Calculated properties

Mo3S8V (P63/mmc) by r2SCAN+rVV10 => calculated E_g 0.00 eV
Nb2Ta8Zr(001) (C2/m), 7.1 Å thick film by HSE06 => calculated E_g 0.00 eV
CN2Ta2Zr (P3m1) by HSE06 => calculated E_g 0.00 eV
Mn2NZn (R3m) by r²SCAN => calculated E_g 0.00 eV
AsAuTe (C2/m) by HSE12 => calculated E_g 0.00 eV
CsO2Sc (P4/nmm) by B1WC => calculated E_g 4.99 eV
La6GeTe3S2 (C2/m), +1.2% uniaxial strain along [010] by PBEsol => calculated E_g 0.00 eV
CaGa4O7 (C2/c) by HSE06 => calculated E_g 4.45 eV
MnBr2 (R-3m) by HSE06 => calculated E_g 4.12 eV; vs experiment: MnBr2 (P-3m1): band gap 5.1 eV (film, 2 layers, 1.7 K, scanning tunnelling spectroscopy)
NaNi2O4 (Pc) by r2SCAN+U => calculated E_g 0.60 eV
AgCdCuSe4Si (I-4), under uniaxial strain of +1.2% in the [110] direction by DD-r2SCANH => calculated E_g 1.41 eV
CdPb4STe4 (R-3m), under biaxial strain of -0.8% in the (0001) plane by MS-PBEl => calculated E_g 0.42 eV
ordered GeTe0.5Se0.5 (P4/mmm), under uniaxial strain of +0.5% in the [110] direction by TASK => calculated E_g 0.00 eV
F6PuRbZn (Imma) by HSE06 => calculated E_g 3.93 eV
AgCNO (P-1) by HSE06+D3 => calculated E_g 3.23 eV
B2O25S6Zn4 (P-3) by HSE06 => calculated E_g 6.98 eV
S4ScTa (P2/c), treated as non-magnetic by r2SCAN+rVV10 => calculated E_g 1.07 eV
Zr3TiTe4 (Pmn21) by HSE06 => calculated E_g 0.00 eV
C5Nb2VW2 (P3m1) by HSE06 => calculated E_g 0.00 eV
AlB3N2P2, nanosheet by GW (G0W0 from r2SCAN) => calculated E_g 3.51 eV
Na2PbBr4 (Cmmm) by HSE06 => calculated E_g 4.11 eV
BaPo (Fm-3m) by HSE06 => calculated E_g 2.06 eV
Mn5S6 (P-31c) by HSE06 => calculated E_g 0.00 eV
SiO2 (Ibam) by HSE06 => calculated E_g 7.62 eV; vs experiment: SiO2 (phase not stated): band gap 8.6 eV